Computed values

At the r2SCAN+rVV10 level, LaInBi<sub>2</sub> (space group P4/mmm) shows a mean Bader atomic volume of lanthanum of 24.4 Å³, a mean Bader atomic volume of indium of 27.2 Å³ and a mean Bader atomic volume of bismuth of 36.0 Å³.
According to r²SCAN, La3CuSnSe7 (space group P63) has a thermal expansion contribution to the band gap temperature coefficient at 300 K of 0.01 meV/K, a zero-point lattice expansion (ZPLE) contribution to the band gap ZPR of 3 meV and an implicit (lattice dilation) shift of E<sub>g</sub> at 300 K from its static-lattice value of 4 meV.
At the PBE level, NaI (space group Fm-3m) shows an E<sub>form</sub> of -1.28 eV atom⁻¹. As measured, it has a formation enthalpy of -287.9 kJ/mol (298 K, thermochemical table).
At the LDA level, NbRuIrCo (space group Pmmm) shows a softest optical mode frequency at q = 0 (negative if unstable) of 145.4 cm-1.